DFT results

- Er2Ba3P4S16 (Pbcn, #60): HSE06+D3 unit cell dimension a 18.796 Å, cell parameter along the b axis 10.096 Å, c lattice constant 12.404 Å [lab value: a = 19.078, b = 10.241, c = 12.568 Å (293 K, diffraction, on the paper's own axes)]
- Ni-Au-Bi compound Ni3AuBi8 (R-3, #148): r2SCAN (ρλ)_max (worst transport axis) 20.7 ×10⁻¹⁶ Ω m²
- zinc-blende CdS, cobalt incorporated on the cadmium sublattice, optimal growth conditions for forming the defect: r2SCAN with HSE06 band edges ΔE_f(q = +1) with the Fermi energy at the VBM -0.05 eV, ΔE_f(q = 0) with the Fermi energy at the VBM 0.20 eV, ΔE_f(q = -1) with the Fermi energy at the VBM 2.79 eV
- CsMgScS3 (cesium magnesium scandium sulfide) (Cmcm, #63), temperature: 600: Boltzmann equation in r2SCAN r2SCAN BTE lattice thermal conductivity at 600 K, averaged over x, y and z 1.13 W/m·K, smallest principal value of the lattice thermal conductivity tensor at 600 K from the Boltzmann transport equation with r²SCAN 0.47 W/m·K, max-to-min anisotropy ratio of the phonon thermal conductivity at 600 K from r²SCAN BTE calculations 3.38, mean fractional phonon linewidth at T = 600 K from r²SCAN Boltzmann transport calculations 5.81 %, wave-like tunneling fraction of the lattice thermal conductivity at 600 K from the Boltzmann transport equation with r2SCAN 18.13 %
- Zr6NbZn5 (Immm): r2SCAN reflectivity (450 nm) 54 %, reflectivity (550 nm) 54 %, reflectivity (633 nm) 54 %, reflectivity (650 nm) 53 %
- C13H11ClO4 (P-1): r2SCAN+rVV10 m_e* 3.40 m₀
- NbK2Br4F2 (C2/m, #12): HSE06 magnitude of the largest Nb magnetic moment within atomic spheres 0.42 μ_B
- Co-Ir compound Co2Ir (C2/m, #12): r2SCAN d_NN(Co–Ir) 2.53 Å
- Mg-Ag-Zn-Ga compound MgAg2Zn2Ga2 (C2/m, #12): r2SCAN (ρλ)_max (worst transport axis) 19.9 ×10⁻¹⁶ Ω m²
- Ba-Rh-Au compound Ba12RhAu6 (R-3, #148): r2SCAN D(E_F) with spin-orbit interaction 0.65 per eV per atom
- Sc-V-Al compound ScV2Al20 (Fd-3m, #227), (100)-oriented surface, outermost layer Sc (out of ScAl4), subsurface 4 Al: r2SCAN work function φ 4.02 eV
- InAlP2(110) contacted by YNi: r2SCAN interfacial energy -1.67 J m⁻²
- Ti2Y2Ge2N (I4/mmm, #139): r2SCAN N NQCC (absolute value) 1.35 MHz, highest N NQR frequency 1.02 MHz
- HfV3In2C2 (P3m1): r2SCAN logarithmic derivative of the magnetic moment with respect to volume 7.24, bulk modulus 135 GPa
- YCoGe (yttrium cobalt germanide) (Pnma, #62): r2SCAN (remark: metallic, and in good metals electrons carry most of the heat) Pugh's ratio B/G 1.42, longitudinal sound velocity 5.16 km s⁻¹, shear wave velocity 3.11 km s⁻¹, average speed of sound 3.44 km s⁻¹, Debye temperature 392 K, amorphous limit of the lattice thermal conductivity 0.93 W/m·K
- MoPd4Pt4 (I4/mmm): r2SCAN formation energy -0.17 eV per atom
- Sc-Hf-Ni compound Sc5HfNi6 (Immm, #71): r2SCAN CIE L* 65, colour parameter a* 2, b* -3, C* 4
- Li4InGa3Te8 (lithium indium gallium telluride) (P-4, #81): r2SCAN+rVV10 net spin moment 0.00 μB per atom
- Ag3LaAs2 (P-3m1): LDA volume 19.5 Å³ per atom
- Ba2YTaO6 (barium yttrium tantalum oxide) (C2/m, #12): r2SCAN average Bader volume per Ba atom 22.9 Å3, average Bader volume per Y atom 11.9 Å3, average Bader volume per Ta atom 8.9 Å3, average Bader volume per O atom 14.1 Å3
- Ni-Zn-Ga compound Ni7Zn2Ga3 (Fmmm, #69): r2SCAN Ni 3d projected DOS at the Fermi level (states/eV per Ni atom) 0.51, Zn 3d projected DOS at the Fermi level (states/eV per Zn atom) 0.010, Ga 4s projected DOS at the Fermi level (states/eV per Ga atom) 0.040, Ga 4p projected DOS at the Fermi level (states/eV per Ga atom) 0.27
- Y3Pd7Ge2 (yttrium palladium germanide) (I4/mmm, #139): r2SCAN electronic density of states at the Fermi level N(E_F) 0.51 per eV per atom
- C2H6Cl2SO (P21), at 4 GPa: r2SCAN+D3(BJ) (remark: without LO-TO splitting) top zone-centre optical mode 3224 cm-1
- SiAs2 (Pnma, #62): r2SCAN+rVV10 in-plane electron mass 0.25 m₀, n-type DOS effective mass 1.3 m₀, 300 K effective density of conduction-band states N_C 3.5e+19 cm⁻³, E_CB2 − E_CB1 0.00 eV, effective hole mass 0.40 m₀, in-plane hole effective mass 1.4 m₀
- Mn9Co4Po3 (Cmmm): r2SCAN with spin-orbit coupling in second variation orbital magnetic moment of the most magnetic atom (r2SCAN) 0.052 μ_B
- Sr2Ba2Se3Te (I4/mmm, #139), at a pressure of 6 GPa: HSE06 calculated minimum vertical band gap 2.297 eV
- Rb2CuV2O12P2 (P2_1/c, #14): r2SCAN VB effective density of states at 300 K 4.3e+20 cm⁻³, separation of the two highest valence bands in the VBM spin channel 0.00 eV, absolute energy difference between the majority- and minority-spin VBMs 0.34 eV
- LaUTiO6 (lanthanum uranium titanium oxide) (P-31c, #163): r2SCAN+U unsigned on-site spin magnetic moment (U, w/ SOC) 0.83 μ_B, total m_s (with SOC) 0.93 μB per formula unit
- LiBaHoS3 (lithium barium holmium sulfide) (Cmcm, #63): r2SCAN m_e* along a 0.31 m₀, effective electron mass in the b direction 0.59 m₀, m_e*[001] 0.81 m₀
- silver subfluoride (Ag2F) (P-3m1): r2SCAN imaginary part of the interband dielectric function at 3 eV 4.9, imaginary part of the interband dielectric function at 5 eV 3.1
- CdCr4Se8 (F-43m): r2SCAN saturation magnetization 0.40 T, Fermi-level spin polarization 50 %
- RbNpTaO6 (rubidium neptunium tantalum oxide) (Imma, #74): r2SCAN shifted to the HSE06 gap n_a(589 nm) 2.12, refractive index along the b axis at 589 nm 2.11, index of refraction for c-polarized light (589 nm) 2.09